compound  space group  case  experiment  functional  remark  result
CaCu6O8  Fm-3m  -  -  r2SCAN meta-GGA  -  ħω_p 1.47 eV; root-mean-square Fermi velocity 2.64 ×10⁵ m/s; ρλ 66.8 ×10⁻¹⁶ Ω m²; current spin polarization 95 %
MnSeO4·H2O  C2/c  evaluated at temperature T = 300 K  -  r²SCAN+U  -  frequency ω at which the normalized cumulative κ_L of 100 nm grains reaches 50% 63 cm^-1
non-crystalline (Al2O3)0.29(SiO2)0.361(ZrO2)0.194(SrO)0.155  -  -  -  r2SCAN meta-GGA  a learned potential made the glass  DC dielectric constant 8.782
BaIrO6Sb  P312  -  -  r2SCAN meta-GGA  -  shear modulus 38.0 GPa; Young's modulus 101 GPa; Poisson's ratio (μ) 0.32; crystallographic density D_x 6.47 g cm⁻³; bulk modulus (K) 87.2 GPa; universal elastic anisotropy (A_U) 1.3
CCsFO3Sr  P-6m2  (11-20) biaxial strain, ε = -3%  -  HSE06+BSE  -  lowest direct exciton binding energy 1.930 eV; n(589 nm) with excitonic effects 1.705
GeScTe3  P2_1/m  -  -  Eliashberg theory (on r²SCAN's linear response, with PBEsol's spin-orbit correction)  -  Sommerfeld coefficient γ (r2SCAN, SOC-corrected where applicable) 6.61 mJ/(mol K²); superconducting transition temperature from anisotropic Eliashberg theory in r2SCAN, including any correction for spin-orbit coupling 0.9 K; electron-phonon mass enhancement parameter λ 0.55; superconducting T_c within the isotropic approximation to Eliashberg theory 0.9 K; London magnetic penetration depth of the defect-free crystal (r2SCAN plus any SOC correction) 130 nm; clean-limit coherence length (r2SCAN, with any SOC correction) 349 nm
Zr4ZnC2S  P-6m2  -  -  r2SCAN meta-GGA  -  nearest-neighbour bond length d(Zr–C) 2.31 Å; nearest-neighbour bond length d(Zr–S) 2.68 Å; nearest-neighbour bond length d(Zr–Zn) 3.01 Å
AsLa4Se3  Pm-3m  -  -  r²SCAN+rVV10  -  wavelength of the dip in R(λ) 660 nm; minimum reflectance of the dip 11 %
Ba2PCl(10-14) [R-3m]/Mg3NF3(100) [Pm-3m] junction  -  -  -  r²SCAN+rVV10 with HSE06 band edges  -  valence-band edge of the film above that of the substrate 1.80 eV; conduction-band edge of the film above that of the substrate -1.87 eV
HfS2  R-3m  S vacancy, in the growth that favours it most  -  r²SCAN+rVV10 with HSE06 band edges  further charges may be stable  formation energy with the Fermi level at midgap 0.83 eV
CuAu-ordered Ga0.5Al0.5N  -  -  -  r2SCAN meta-GGA  -  min. optical phonon freq. at Γ (imag. as negative) 258.7 cm^-1; in-plane (⊥ c) lattice thermal conductivity at 300 K 161.5 W m-1 K-1; average lattice thermal conductivity of the isotopically pure crystal at 300 K 157.6 W m-1 K-1
B6BrCs3H12Se4  P6_3mc  hydrogen vacancy (V_H), 6c site (0.43, 0.57, 0.8)  -  r²SCAN with HSE06 band edges  -  number of singly occupied orbitals in the +1 charge state 0.00; number of singly occupied orbitals in the 0 charge state 1; number of singly occupied orbitals in the -1 charge state 0.00
Cl6Cs2Pb  P-3m1  -  -  HISS+SOC  -  elastic modulus C33 10.18 GPa; elastic modulus C44 0.77 GPa; Poisson's ratio (Voigt–Reuss–Hill average) 0.330; polycrystalline longitudinal sound velocity 1.782 km s⁻¹; isotropic aggregate V_S 0.898 km s⁻¹; θ_D from elastic constants 93.48 K
PbRb2Se4U  P2/m  -  -  r²SCAN+rVV10  -  m_e* 6.10 m_e
Mg2Mn3O8  R-3m  -  -  r²SCAN+SOC  -  magneto-crystalline anisotropy energy density K_MCA 0.12 MJ/m³; magneto-crystalline anisotropy energy E_MCA 0.034 meV per magnetic atom; net spin magnetization 0.79 T
Ag2PdPtS4  Cmmm  -  -  r2SCAN meta-GGA  -  magnetic moment per atom 0.00 Bohr magnetons per atom
AlHfZn  Imma  -  -  r2SCAN meta-GGA  -  D(E_F) 0.51 per eV per atom
HfTaTc2  Fm-3m  -  -  r2SCAN meta-GGA  -  crystallographic density D_x 13.98 g cm⁻³; ΔE vs. competing phases 6 meV/atom; cohesive energy of the solid 7.27 eV atom⁻¹; DOS(E_F) 0.78 per eV per atom
O3SrZn2  Immm  -  -  HSE06 hybrid DFT  -  calculated minimum direct band gap 3.63 eV
Ga4ScZr  Imm2  -  -  r2SCAN meta-GGA  -  NN Ga–Ga separation 2.50 Å; nearest-neighbour bond length d(Sc–Ga) 2.88 Å; nearest-neighbour bond length d(Zr–Ga) 2.92 Å
monoclinic GeP  -  -  a = 15.195, b = 3.634, c = 9.194 Å (single crystal, single-crystal X-ray diffraction, on the paper's own axes)  revTPSS  -  lattice constant a 15.936 Å; lattice parameter b 3.623 Å; cell length c 9.462 Å; unit-cell angle β 105.19 deg
AgCu2PSe4  I-42m  copper self-interstitial (Cu_i)  -  r²SCAN with HSE06 band edges  further charges may be stable  charge-state transition level (+/−) referenced to the VBM 1.03 eV; charge-state transition level (+/−) under the CBM 0.22 eV
Fe2N  P-1  -  Fe2N (P-31m): volume 9.75 Å³/atom (diffraction)  r2SCAN meta-GGA  -  volume 10.2 Å3/atom
Ti3AlC2(0001) [P6_3/mmc] on top of RbMnF3(111) [Pm-3m]  -  -  -  r²SCAN+rVV10  this method failed a lab check: work of separation  ideal work of separation (W_sep) 2.21 J/m^2
YZr3  P6_3/mmc  -  -  r2SCAN meta-GGA  -  average Bader volume per Y atom 18.5 Å3; average Bader volume per Zr atom 27.6 Å3
Ge3La2Pt  Fmmm  -  -  r2SCAN meta-GGA  -  mean imaginary dielectric constant ε₂ due to interband transitions at wavelengths of 800 to 2500 nm 23
hexagonal MoP  -  (0001) biaxial strain, ε = +1.5%  unstrained MoP (P-6m2): volume 14.35 Å³/atom (diffraction)  r2SCAN meta-GGA  -  volume 14.7 Å3/atom
Pb7Se8Sn  Fm-3m  (001) biaxial strain, ε = +0.5%  -  PET-MAD-S 1.6 (machine-learned potential)  -  total energy per atom referenced to zero strain 0.593 meV/atom; mean in-plane normal stress in the tension-positive convention 0.617 GPa
Si(100) [Fd-3m] on top of Cu2ZnGeTe4(001) [I-4]  -  -  -  r²SCAN+rVV10  -  ideal work of separation (W_sep) 1.57 J/m^2; minimum atom–atom distance between film and substrate 2.27 Å
brownmillerite In2O5Sr2  Ima2  free holes  -  HSE06+SOC  -  maximum power factor per unit relaxation time (PF/τ) at 300 K 7.5 ×10¹⁰ W/(m K² s); maximum power factor per unit relaxation time (PF/τ) at 600 K 14 ×10¹⁰ W/(m K² s); maximum power factor per unit relaxation time (PF/τ) at 900 K 20 ×10¹⁰ W/(m K² s)
double perovskite O6Sr2TaY  -  fluorine-on-oxygen substitution (F_O), 4e site (0.18, 0.02, 0.27)  -  r²SCAN with HSE06 band edges  further charges may be stable  charge-state transition level (+/0) referenced to the VBM 4.92 eV; charge-state transition level (+/0) under the CBM 0.56 eV
AuZr2  C2/m  -  -  r2SCAN meta-GGA  -  mean imaginary dielectric constant ε₂ due to interband transitions at wavelengths of 800 to 2500 nm 42